Calculated properties

Task: estimate the r²SCAN result for Mg2SbN in R-3m.
Answer: abs(C$_{Q}$) for Sb 695 MHz, highest NQR transition frequency for Sb 208 MHz, EFG V$_{zz}$ (N) 2.14 ×10²¹ V/m², EFG asymmetry parameter η at the N site 0.00, abs(C$_{Q}$) for N 1.06 MHz and highest NQR transition frequency for N 0.791 MHz

Task: estimate the r²SCAN+SOC result for conduction-band electrons in 2H-aluminum nitride.
Answer: S (300 K, doping 1e+18 cm⁻³) -343 μV K⁻¹, S (300 K, doping 1e+19 cm⁻³) -160 μV K⁻¹ and S (300 K, doping 1e+20 cm⁻³) -44 μV K⁻¹

Q: What does r²SCAN+U give for ZnVSF$_{5}$ in P$\bar{1}$, #2?
A: The bulk modulus is 14 GPa.

Q: What does r²SCAN give for beta-MnS in F-43m?
A: The atomic volume is 21.3 Å³/atom.
As measured, it has a volume of 21.95 Å³/atom (diffraction).

Task: estimate the r²SCAN+rVV10 result for LaGaPo$_{2}$ in R$\bar{3}$m, #166.
Answer: formation energy per atom -0.90 eV per atom

Q: What does MACE-MPA-0 (machine-learned potential) give for Co$_{6}$SiSb in P4/mmm, #123?
A: The single-crystal elastic constant C44 is 97.83 GPa, the isotropic Poisson ratio (VRH) is 0.338, the polycrystalline P-wave velocity is 5.462 km s⁻¹, the speed of sound (shear waves, polycrystal) is 2.699 km s⁻¹ and the θ$_{D}$ from the mean sound velocity is 397.9 K.

Q: What does r²SCAN+rVV10 give for C$_{10}$H$_{13}$BiCl$_{2}$O$_{2}$ in P$\bar{1}$, #2?
A: The pressure coefficient of the band gap dE_g/dP is -5.3 meV/GPa, the calculated derivative of the band gap with respect to ln V is 0.06 eV, the calculated direct band gap deformation potential ∂E$_{g}$,dir/∂ln V is 0.10 eV and the incompressibility K is 12.2 GPa.

Q: What does r²SCAN+SOC give for TlTbS$_{2}$ in R$\bar{3}$m, #166?
A: The intrinsic Seebeck coefficient along the a axis at 900 K is 251 μV K⁻¹ and the thermoelectric power of the undoped crystal parallel to the c axis at 900 K is 632 μV K⁻¹.

Task: estimate the HSE result for a silicon atom occupying an yttrium lattice site complexed with an oxygen vacancy (Si$_\text{Y}$–V$_\text{O}$) in cubic yttrium oxide in Ia$\bar{3}$, #206.
Answer: M$_{tot}$ (q = +3) 0 μB, M$_{tot}$ (q = +2) 1 μB, M$_{tot}$ (q = +1) 0 μB, M$_{tot}$ (q = -1) 0 μB and M$_{tot}$ (q = -3) 0 μB

Task: estimate the r²SCAN+rVV10 result for CdInF3 in C2/m.
Answer: energy above hull (E$_{hull}$) 56 meV/atom, cohesive energy per atom 3.55 eV per atom and ρ$_{calc}$ 5.78 g/cm3

Q: What does HSE give for CrPoO2 in R-3m?
A: The maximum magnitude of the atomic-sphere moment μ(Cr) is 2.59 μB.

Q: What does GGA-PBEsol give for SnGe$_{4}$Si in Imm2, #44 (under an applied pressure of 4.5 GPa)?
A: The lowest zone-centre optic mode frequency (negative when imaginary) is 49.56 cm-1.